Simulation summary

When trigonal Na<sub>2</sub>Pt(OH)<sub>6</sub> (space group P-3) is calculated with r2SCAN+rVV10, the vibrational entropy S<sub>vib</sub> at T = 50 K is 15 J/(mol K), the vibrational entropy S<sub>vib</sub> at T = 100 K is 51 J/(mol K), the vibrational entropy S<sub>vib</sub> at T = 200 K is 134 J/(mol K), the vibrational entropy S<sub>vib</sub> at T = 298 K is 208 J/(mol K), the vibrational entropy S<sub>vib</sub> at T = 600 K is 381 J/(mol K) and the vibrational entropy S<sub>vib</sub> at T = 1000 K is 534 J/(mol K).
We ran r2SCAN+rVV10 on orthorhombic La<sub>3</sub>AlS<sub>6</sub> (space group Cmc2<sub>1</sub>) and found that its vibrational entropy S<sub>vib</sub> at T = 50 K is 31 J/(mol K), its vibrational entropy S<sub>vib</sub> at T = 100 K is 99 J/(mol K), its vibrational entropy S<sub>vib</sub> at T = 200 K is 220 J/(mol K), its vibrational entropy S<sub>vib</sub> at T = 298 K is 307 J/(mol K), its vibrational entropy S<sub>vib</sub> at T = 600 K is 472 J/(mol K) and its vibrational entropy S<sub>vib</sub> at T = 1000 K is 598 J/(mol K).
We ran r2SCAN on YF3 (space group P63/m) and found that its vibrational entropy S<sub>vib</sub> at T = 50 K is 4.0 J/(mol K), its vibrational entropy S<sub>vib</sub> at T = 100 K is 18.0 J/(mol K), its vibrational entropy S<sub>vib</sub> at T = 200 K is 55.2 J/(mol K), its vibrational entropy S<sub>vib</sub> at T = 298 K is 86.4 J/(mol K), its vibrational entropy S<sub>vib</sub> at T = 600 K is 150.0 J/(mol K) and its vibrational entropy S<sub>vib</sub> at T = 1000 K is 199.6 J/(mol K). As measured, YF3 (Pnma) has a standard entropy of 88.72 J/(mol K) (298.15 K, calorimetric value).
We ran r2SCAN+U on double perovskite Ca<sub>2</sub>CrTaO<sub>6</sub> and found that its vibrational entropy S<sub>vib</sub> at T = 50 K is 8 J/(mol K), its vibrational entropy S<sub>vib</sub> at T = 100 K is 38 J/(mol K), its vibrational entropy S<sub>vib</sub> at T = 200 K is 116 J/(mol K), its vibrational entropy S<sub>vib</sub> at T = 298 K is 185 J/(mol K), its vibrational entropy S<sub>vib</sub> at T = 600 K is 335 J/(mol K) and its vibrational entropy S<sub>vib</sub> at T = 1000 K is 457 J/(mol K).
We ran r2SCAN on TiNiGe half-Heusler and found that its vibrational entropy S<sub>vib</sub> at T = 50 K is 3.0 J/(mol K), its vibrational entropy S<sub>vib</sub> at T = 100 K is 17.1 J/(mol K), its vibrational entropy S<sub>vib</sub> at T = 200 K is 50.7 J/(mol K), its vibrational entropy S<sub>vib</sub> at T = 298 K is 76.2 J/(mol K), its vibrational entropy S<sub>vib</sub> at T = 600 K is 125.7 J/(mol K) and its vibrational entropy S<sub>vib</sub> at T = 1000 K is 163.5 J/(mol K).
When orthorhombic BiSc<sub>2</sub>RuO<sub>8</sub> (space group Cmmm) is calculated with r2SCAN, the vibrational entropy S<sub>vib</sub> at T = 50 K is 11 J/(mol K), the vibrational entropy S<sub>vib</sub> at T = 100 K is 48 J/(mol K), the vibrational entropy S<sub>vib</sub> at T = 200 K is 139 J/(mol K), the vibrational entropy S<sub>vib</sub> at T = 298 K is 221 J/(mol K), the vibrational entropy S<sub>vib</sub> at T = 600 K is 401 J/(mol K) and the vibrational entropy S<sub>vib</sub> at T = 1000 K is 547 J/(mol K).
We ran r2SCAN+rVV10 on orthorhombic BaAl<sub>2</sub>Se<sub>4</sub> (space group Cccm) and found that its vibrational entropy S<sub>vib</sub> at T = 50 K is 37.1 J/(mol K), its vibrational entropy S<sub>vib</sub> at T = 100 K is 95.9 J/(mol K), its vibrational entropy S<sub>vib</sub> at T = 200 K is 184.8 J/(mol K), its vibrational entropy S<sub>vib</sub> at T = 298 K is 246.4 J/(mol K), its vibrational entropy S<sub>vib</sub> at T = 600 K is 363.3 J/(mol K) and its vibrational entropy S<sub>vib</sub> at T = 1000 K is 450.8 J/(mol K).
When orthorhombic CaNiGa<sub>2</sub> (space group Cmcm) is calculated with r2SCAN, the vibrational entropy S<sub>vib</sub> at T = 50 K is 12.4 J/(mol K), the vibrational entropy S<sub>vib</sub> at T = 100 K is 45.6 J/(mol K), the vibrational entropy S<sub>vib</sub> at T = 200 K is 100.4 J/(mol K), the vibrational entropy S<sub>vib</sub> at T = 298 K is 137.2 J/(mol K), the vibrational entropy S<sub>vib</sub> at T = 600 K is 205.2 J/(mol K) and the vibrational entropy S<sub>vib</sub> at T = 1000 K is 255.6 J/(mol K).
When CaV2O5 (space group Pmmn) is calculated with r2SCAN+U, the vibrational entropy S<sub>vib</sub> at T = 50 K is 5.6 J/(mol K), the vibrational entropy S<sub>vib</sub> at T = 100 K is 28.8 J/(mol K), the vibrational entropy S<sub>vib</sub> at T = 200 K is 88.0 J/(mol K), the vibrational entropy S<sub>vib</sub> at T = 298 K is 140.0 J/(mol K), the vibrational entropy S<sub>vib</sub> at T = 600 K is 256.8 J/(mol K) and the vibrational entropy S<sub>vib</sub> at T = 1000 K is 352.8 J/(mol K).
When tetragonal AgGaSiSe<sub>4</sub> (space group I-4) is calculated with r2SCAN+rVV10, the vibrational entropy S<sub>vib</sub> at T = 50 K is 39.9 J/(mol K), the vibrational entropy S<sub>vib</sub> at T = 100 K is 100.1 J/(mol K), the vibrational entropy S<sub>vib</sub> at T = 200 K is 190.4 J/(mol K), the vibrational entropy S<sub>vib</sub> at T = 298 K is 252.7 J/(mol K), the vibrational entropy S<sub>vib</sub> at T = 600 K is 369.6 J/(mol K) and the vibrational entropy S<sub>vib</sub> at T = 1000 K is 457.8 J/(mol K).
When monoclinic AgCuCrF<sub>6</sub> (space group C2/c) is calculated with r2SCAN+U, the vibrational entropy S<sub>vib</sub> at T = 50 K is 28.8 J/(mol K), the vibrational entropy S<sub>vib</sub> at T = 100 K is 79.2 J/(mol K), the vibrational entropy S<sub>vib</sub> at T = 200 K is 170.1 J/(mol K), the vibrational entropy S<sub>vib</sub> at T = 298 K is 240.3 J/(mol K), the vibrational entropy S<sub>vib</sub> at T = 600 K is 383.4 J/(mol K) and the vibrational entropy S<sub>vib</sub> at T = 1000 K is 495.0 J/(mol K).
We ran r2SCAN+rVV10 on tetragonal Sr<sub>2</sub>Ca<sub>2</sub>Sb<sub>2</sub>O (space group I4/mmm) and found that its vibrational entropy S<sub>vib</sub> at T = 50 K is 28.7 J/(mol K), its vibrational entropy S<sub>vib</sub> at T = 100 K is 91.0 J/(mol K), its vibrational entropy S<sub>vib</sub> at T = 200 K is 186.9 J/(mol K), its vibrational entropy S<sub>vib</sub> at T = 298 K is 250.6 J/(mol K), its vibrational entropy S<sub>vib</sub> at T = 600 K is 368.9 J/(mol K) and its vibrational entropy S<sub>vib</sub> at T = 1000 K is 457.1 J/(mol K).